BaInPb in P63/mmc
functional: r2SCAN
net moment: 0.0 μB/atom

CaCuSb in P6₃/mmc
functional: r2SCAN
volume: 23 Å³/atom
observed: volume 23.29 Å³/atom (diffraction)

PtRuNi2Ge4 in Pm
functional: r2SCAN
density of states within about 0.4 eV of the Fermi level: 0.409 states/eV per atom

NaTlPbO₂ in C2/m
functional: the learned potential PET-MAD, at its own relaxed structure and not DFT's
volume, as a learned potential alone relaxes it: 19.77 Å³ per atom
formation energy, as a learned potential alone relaxes it: -1.188 eV per atom
energy above rivals, as a learned potential alone relaxes it: -6 meV per atom

SrPd₂P₂ in I4/mmm
functional: r2SCAN, from the optical spectrum
plasma energy of the free electrons: 4.95 eV

PbAuO2 in P-1
functional: r2SCAN
volume: 17 Å³/atom

AgNbCl6 in P312
functional: r2SCAN+rVV10
volume: 26 Å³/atom

ordered Ta₀.₂Nb₀.₈N in P6̄m2
functional: r2SCAN+SOC
density of states within about 0.4 eV of the Fermi level: 0.111 states/eV per atom

Sc₂CrTaN₄ in P6₃/mmc
functional: r2SCAN
volume: 10 Å³/atom

HgIBr in I4₁md
functional: r2SCAN+D4
density: 5.82 g/cm³
energy above competing phases: 16 meV/atom

UPdAs in P3̄m1
functional: r2SCAN
density: 11.11 g/cm³
energy above competing phases: 12 meV/atom
cohesive energy: 5.05 eV/atom
states at Fermi level: 0.51 per eV per atom

BaTiSe₃ in P6₃mc
functional: r2SCAN
density: 5.29 g/cm³
energy above competing phases: 8 meV/atom
cohesive energy: 4.61 eV/atom
states at Fermi level: 0.05 per eV per atom